DFT results

Ba2CF2N2 (P-3m1) by HSE => theoretical minimum vertical gap between the valence and conduction bands 4.81 eV
ReO3-type uranium(VI) oxide by HSE => theoretical minimum vertical gap between the valence and conduction bands 3.65 eV, density ρ 6.85 g cm⁻³; vs measured: density 6.67 g/cm³ (δ, X-ray); UO3 (P21): band gap 2.17 eV (experimental value quoted from Idriss)
NiAs-type magnesium selenide (P6_3/mmc) by HSE => theoretical minimum vertical gap between the valence and conduction bands 3.38 eV; vs measured: MgSe (zinc blende, F-43m): band gap 4.05 eV (300 K)
Bi2O5Pd (Pnma) by r²SCAN => theoretical minimum vertical gap between the valence and conduction bands 0.50 eV, theoretical E_g (with SOC) 0.22 eV